Calculated properties

When Ag2MgSiS4 (I-42m) is calculated with r2SCAN, the mean Bader basin volume (Ag) is 22.1 Å³, the mean Bader basin volume (Mg) is 6.6 Å³, the mean Bader basin volume (Si) is 5.9 Å³ and the mean Bader basin volume (S) is 29.2 Å³.
When Eu3Pd2Sn2 (#57) is calculated with r2SCAN, the volume is 26.2 Å³ per atom.
When Pt4Cu (I4/mmm) is calculated with EAM (force field), the shear modulus (Hill average) is 66.23 GPa, the Young's modulus (Hill average) is 182.2 GPa, the elastic constant C11 is 355.0 GPa, the elastic constant C12 is 190.1 GPa, the elastic constant C13 is 214.1 GPa and the elastic constant C33 is 265.6 GPa.
We ran r²SCAN+rVV10 on the Ca(111)/V2C(111) interface and found that its work of separation is 2.13 J/m², its work of adhesion (at most twice the metal's surface energy) is 1.12 J/m², its contact angle is 0 degrees and its spacing is 1.66 Å.
When electrons in Zn2TiO4 (P4322) is calculated with r²SCAN + SOC, the Seebeck coefficient at 900 K (doping 1e+18 per cm³) is -723 μV/K, the Seebeck coefficient at 900 K (doping 1e+19 per cm³) is -524 μV/K, the Seebeck coefficient at 900 K (doping 1e+20 per cm³) is -328 μV/K and the Seebeck coefficient at 900 K (doping 1e+21 per cm³) is -144 μV/K.
We ran r2SCAN on SrAuZn11 (#12) and found that its absorption of a small sphere in water (400 to 700 nm) is 10 μm²/μm³ and its absorption of a small sphere in water (700 to 1350 nm) is 2.7 μm²/μm³.
When lanthanum copper oxytelluride (#129) is calculated with HSE06, the computed least direct gap is 2.21 eV, the computed band gap with spin-orbit coupling is 1.98 eV and the computed least direct gap with spin-orbit coupling is 1.98 eV. Experiment gives it a band gap of 2.3 eV (ZrCuSiAs type, direct) and a band gap of 2.3 eV (ZrCuSiAs type).
When LiAcCd2O4 (#63) is calculated with r2SCAN, the mean Bader basin volume (Li) is 2.8 Å³, the mean Bader basin volume (Cd) is 14.5 Å³, the mean Bader basin volume (Ac) is 20.7 Å³ and the mean Bader basin volume (O) is 13.8 Å³.
When Y4Ru2Zn (R-3m) is calculated with r2SCAN, the volume is 22.8 Å³ per atom.
We ran PBEsol on NbCr2C2N (#38) and found that its lowest optical phonon at the zone centre (negative if imaginary) is 282.1 cm⁻¹.
We ran r2SCAN on Mg3Pd3In (#166) and found that its absorption of a small sphere in water (400 to 700 nm) is 34 μm²/μm³ and its absorption of a small sphere in water (700 to 1350 nm) is 2.7 μm²/μm³.
When CrIrO4 (P2/c) is calculated with r²SCAN+U, the sizes of spin moments (with spin-orbit coupling, Cr) is 2.19 μB, the sizes of spin moments (with spin-orbit coupling, Ir) is 0.51 μB, the sizes of spin moments (with spin-orbit coupling, O) is 0.16 μB and the net spin moment (with spin-orbit coupling) is 1.26 μB per formula unit.
When zinc selenate (#31) is calculated with r2SCAN, the electrons per atom (filled shells, Zn 3d) is 10, the band centre from the valence band top (filled shells, Zn 3d) is -3.92 eV, the electrons per atom (filled shells, Se 4p) is 1.4, the band centre from the valence band top (filled shells, Se 4p) is -5.45 eV, the electrons per atom (filled shells, O 2p) is 5.0 and the band centre from the valence band top (filled shells, O 2p) is -2.44 eV.
We ran r²SCAN+U on Li4PbCoO6 (#5) and found that its Curie Weiss temperature is -4.8 K.
When calcium tungstate (#141) is calculated with r2SCAN, the mean Bader basin volume (Ca) is 11.8 Å³, the mean Bader basin volume (W) is 11.3 Å³ and the mean Bader basin volume (O) is 16.8 Å³.
When La2CoO5 (P1) is calculated with r²SCAN+U shifted to the HSE06 gap, the computed onset above band gap is 0.04 eV, the onset of direct absorption at 10 per μm is 1.82 eV, the direct absorption at 589 nm is 18 per μm and the efficiency of an ideal solar cell 0.5 μm thick by direct absorption is 27.9 %.
We ran r²SCAN+U on Ca2Mo3O8 (#186) (T = 600 K) and found that its lattice thermal conductivity within one 100 nm grain (a) is 3.2 W/(m K), its lattice thermal conductivity within one 100 nm grain (b) is 3.2 W/(m K) and its lattice thermal conductivity within one 100 nm grain (c) is 1.8 W/(m K).
When TaVAl6 (#65) is calculated with r2SCAN, the density is 5.428 g/cm³, the mean distance to the nearest neighbour is 2.661 Å, the lattice constant a is 5.365 Å, the lattice constant b is 16.08 Å and the lattice constant c is 8.380 Å.
When tin diselenide (#33) is calculated with r2SCAN, the density is 4.75 g/cm³, the energy above competing phases is 57 meV/atom and the cohesive energy is 3.14 eV/atom. When SnSe2 (P-3m1) is measured, the cohesive energy is 3.03 eV per atom (heats of formation). When SnSe2 (trigonal, P-3m1) is measured, the density is 6.01 g/cm³.
When ScPb2TaO6 (#38) is calculated with PBEsol, the lowest optical phonon at the zone centre (negative if imaginary) is 44.36 cm⁻¹, the mean electronic relative permittivity is 6.211, the mean lattice thermal conductivity at 300 K is 1.810 W/(m K), the mean lattice thermal conductivity at 300 K with a single isotope of each element is 1.810 W/(m K) and the long-wavelength refractive index (mean over directions) is 2.492. As measured, ScPb2TaO6 (perovskite) has a refractive index of 2.589 (single crystal, at 457 nm, prism critical angle).
When Ba3Y2P4 (Cmcm) is calculated with r2SCAN, the formation energy is -1.41 eV per atom.
When solid hydrogen peroxide (HO) (pressurized to 4 GPa) is calculated with rVV10, the volume is 6.8 Å³ per atom. Experimentally, HO (P41212) at ambient pressure has a volume of 8.24 Å³/atom (diffraction).
We ran r2SCAN on ordered In1.5Ga0.5O3 (#148) (T = 300 K) and found that its lattice thermal conductivity (a) is 12 W/(m K), its lattice thermal conductivity (b) is 12 W/(m K) and its lattice thermal conductivity (c) is 10 W/(m K).
When Sr3Cu4 (#63) is calculated with r2SCAN, the volume is 24.2 Å³ per atom.